We ran PBEsol+DMFT on Ni3In2Te2 (space group C2/m) (+1% biaxial strain in the (100) plane) and found that its Sommerfeld parameter γ is 8.708 mJ/(mol K²).

When TiFe (space group Cmmm) is calculated with PBEsol+DMFT, the Sommerfeld parameter γ is 6.374 mJ/(mol K²). In experiments on TiFe (CsCl type, Pm-3m), the Sommerfeld coefficient is 0.18 mJ/(mol K²) (annealed).

We ran PBEsol+DMFT on Co3Si (space group Pm-3m, no. 221) and found that its Sommerfeld parameter γ is 31.944 mJ/(mol K²).

We ran PBEsol+DMFT on CV2 (space group P-3m1, no. 164) and found that its Sommerfeld parameter γ is 3.132 mJ/(mol K²). Experimentally, VC0.5 (alloy, orthorhombic, Pbcn) has a Sommerfeld coefficient of 2.27 mJ/(mol K²).

When HfNi4Zn (space group F-43m, no. 216) is calculated with PBEsol+DMFT, the Sommerfeld parameter γ is 12.762 mJ/(mol K²).

We ran PBEsol+DMFT on the (10-10) surface plane of PtNi3 (space group R-3m, no. 166) (4.5 Å thin film) and found that its Sommerfeld parameter γ is 105.84 mJ/(mol K²).

We ran PBEsol+DMFT on L10 VRh and found that its Sommerfeld parameter γ is 7.366 mJ/(mol K²).

When Ni9CdIn2 (space group P-3m1, no. 164) is calculated with PBEsol+DMFT, the Sommerfeld parameter γ is 103.51 mJ/(mol K²).

When Ti4PtLi (space group P4/mmm, no. 123) ((110) in-plane biaxial strain of -2.4%) is calculated with PBEsol+DMFT, the Sommerfeld parameter γ is 9.054 mJ/(mol K²).

When Hf4ZrRh (space group P4/mmm) is calculated with PBEsol+DMFT, the Sommerfeld parameter γ is 14.178 mJ/(mol K²).

When cubic perovskite SrVO3 is calculated with PBEsol+DMFT, the Sommerfeld parameter γ is 7.855 mJ/(mol K²). When it is measured, the Sommerfeld coefficient is 8.2 mJ/(mol K²) (from about 0.5 to 20 K, by heat-pulse calorimetry, on a polycrystal).

We ran PBEsol+DMFT on PdCuO2 (space group C2/m, no. 12) (keeping the PdAgO2 lattice) and found that its Sommerfeld parameter γ is 1.712 mJ/(mol K²).

When Ta5VPdAu (space group Pm, no. 6) (m/n superlattice, m = 2, n = 2) is calculated with PBEsol+DMFT, the Sommerfeld parameter γ is 43.584 mJ/(mol K²).

We ran PBEsol+DMFT on Zr2Mo2C3 (space group R-3m, no. 166) and found that its Sommerfeld parameter γ is 7.378 mJ/(mol K²).

We ran PBEsol+DMFT on MnFe4Co (space group P3m1, no. 156) and found that its Sommerfeld parameter γ is 26.964 mJ/(mol K²).

We ran PBEsol+DMFT on Ta2CrIr (space group P4/mmm, no. 123) and found that its Sommerfeld parameter γ is 7.048 mJ/(mol K²).